Computed values

formula; space group; system; theory; remark; result; measured
Al4B2Mo2Ru; Cmmm; spin-orbit: if heavy; DFT (r2SCAN); -; "phonon-limited electrical resistivity at 300 K in the lowest-resistivity direction 19.54 μΩ cm; resistivity anisotropy ρ_max/ρ_min 9.24; ρph(77 K) from Ziman's formula (r2SCAN, with any SOC correction) 3.14 μΩ cm; temperature coefficient of the phonon-limited resistivity at 300 K (r2SCAN, with any spin-orbit correction) 0.430 % per K; Drude relaxation time at 300 K (r2SCAN, with any spin-orbit correction) 20.6 fs; Drude plasma frequency from r2SCAN, SOC-corrected where applicable 2.59 eV"; -
Mg5Pd; Cmmm; -; DFT (r2SCAN); -; "electric field gradient (EFG) Vzz at palladium nuclei -0.73 ×10²¹ V/m²; electric field gradient asymmetry η at the palladium nucleus 0.75; Pd quadrupolar coupling constant CQ (absolute value) 11.6 MHz; highest-frequency Pd NQR line 3.19 MHz"; -
Hf2P2Te4Zr3; R-3m; -; r2SCAN+rVV10; -; "n(Hf 5d) per atom summed over filled states 3.1; n(Zr 4d) per atom summed over filled states 3.3; occupied Zr 4d band center relative to the Fermi level -2.88 eV; n(P 3p) per atom summed over filled states 3.8; occupied P 3p band center relative to the Fermi level -4.36 eV; n(Te 5s) per atom summed over filled states 1.7"; -
HgMg3S4; P-43m; Li_Mg, at the chemical potential limit most favorable to the defect; r2SCAN with HSE06 band edges; further charges may be stable; "formation energy in the +1 charge state with the Fermi level at the valence band maximum 0.21 eV; formation energy in the -1 charge state with the Fermi level at the valence band maximum 1.98 eV"; -
Sn3Ta2Ti3Zr; Amm2; -; r2SCAN+SOC; -; formation energy per atom -0.22 eV atom⁻¹; -
PbFeNpO6; P-31c; -; r2SCAN+U; -; "electric field gradient (EFG) Vzz at lead nuclei -6.74 ×10²¹ V/m²; electric field gradient asymmetry η at the lead nucleus 0.01; electric field gradient (EFG) Vzz at iron nuclei 1.40 ×10²¹ V/m²; electric field gradient asymmetry η at the iron nucleus 0.02; electric field gradient (EFG) Vzz at oxygen nuclei -3.51 ×10²¹ V/m²; electric field gradient asymmetry η at the oxygen nucleus 0.43"; -
MnNi2Sc3; P4/mmm; -; r2SCAN + SOC; -; orbital moment per Ni atom (M ∥ c) 0.009 μ_B; -
BeCu2S4Si; I-42m; -; hybrid DFT (HSE06); -; calculated electronic band gap 2.71 eV; -
Bi6SiTe10; R-3m; V_Te, crystallographic site 6c, frac. coords. [0, 0, 0.18]; r2SCAN+rVV10 with HSE06 band edges; "further charges may be stable; By its imaginary polar vibration the perfect crystal would distort at 0 K, and these numbers are for the undistorted form"; "ZPL (e⁻ capture at q = +1) 0.70 eV; Franck-Condon shift dFC for capture of an electron by a center of charge +1 0.25 eV; average vibrational quantum for electron capture by a centre of charge +1 10 meV; lower bound on the Huang–Rhys factor S for electron capture in charge state +1 24.7; classical energy barrier to non-radiative electron capture by the defect in charge state +1 0.20 eV; luminescence band maximum for radiative capture of an electron by the defect with charge +1 0.45 eV"; -
AlNbO6Pb2; Fm-3m; -; hybrid DFT (HSE06); -; "ρ 8.725 g/cm³; ⟨dNN⟩ 2.104 angstrom; lattice parameter a 7.829 angstrom; mean distance between the lead site and the 12 closest atoms 2.768 angstrom"; -
YZrN2; P63/mmc; -; r2SCAN+rVV10; -; atomic volume 13.1 Å^3/atom; -
Cu6TiZn6; Immm; -; DFT (r2SCAN); -; "average atomic basin volume of titanium from Bader analysis 12.3 Å^3; average atomic basin volume of copper from Bader analysis 12.8 Å^3; average atomic basin volume of zinc from Bader analysis 13.9 Å^3"; -
Ca3GaN3; Cmce; -; DFT (r2SCAN); -; "average atomic basin volume of calcium from Bader analysis 12.7 Å^3; average atomic basin volume of gallium from Bader analysis 9.6 Å^3; average atomic basin volume of nitrogen from Bader analysis 18.1 Å^3"; -
Ruddlesden–Popper O10Sr4Ti3; -; -; M06-2X; -; calculated electronic band gap 6.78 eV; O10Sr4Ti3 (I4/mmm): band gap 3.39 eV (film, 49.3 nm, in the basal plane, ellipsometry and reflectivity)
Au2HfTi; P4mm; biaxial ε∥ = -2.25%, (001) plane; PET-MAD-S 1.6 (machine-learned potential); -; atomic volume 17.8 Å^3/atom; -
Pb2Lu2O5; P4/mmm; -; SOGGA; -; formation energy per atom -2.18 eV atom⁻¹; -
PdSn6Sr2(001) surface; Cmce; -; DFT (PBEsol); -; surface energy per unit area 0.78 J/m2; -
GaIn3Te4; I-42m; -; r2SCAN+rVV10; -; "interband transition threshold 1.00 eV; percentage of solar radiation absorbed by an opaque slab 58 %; fraction of daylight transmitted by a 10-nm-thick film 26 %; spectral width of the hyperbolic regime 0.00 eV; avg. Im ε_inter for λ from 800 to 2500 nm 1.5"; -
In5Ir; I4/mcm; -; DFT (r2SCAN); -; "Ir 5d projected DOS at the Fermi level (states/eV per Ir atom) 0.31; In 5s projected DOS at the Fermi level (states/eV per In atom) 0.091; In 5p projected DOS at the Fermi level (states/eV per In atom) 0.30"; -
AlPt3Sc2; R-3m; Al_Pt^{0}, supercell of 24 atoms; DFT (r2SCAN); -; DOS near EF (about ±0.4 eV) 0.499 states/eV per atom; -
CsF6HgSc; P312; H_i^{0}, supercell of 27 atoms; DFT (r2SCAN); -; "total spin moment ms of the cell 1 μ_B; largest atomic spin magnetic moment 0.310 μ_B"; -
Be13Ca; Fm-3c; -; DFT (r2SCAN); -; "reflectivity for light of wavelength 450 nm 49 %; reflectivity for light of wavelength 550 nm 59 %; reflectivity for light of wavelength 633 nm 56 %; reflectivity for light of wavelength 650 nm 57 %"; -
HgSe4Zn3; Pmn21; electrons; HSE06 + SOC; -; "thermopower S with 1e+18 carriers/cm³ at 300 K -224 μV K⁻¹; thermopower S with 1e+19 carriers/cm³ at 300 K -77 μV K⁻¹"; -
In3GaAs3P; R3m; -; DFT (PBEsol); -; calculated electronic band gap 0.00 eV; -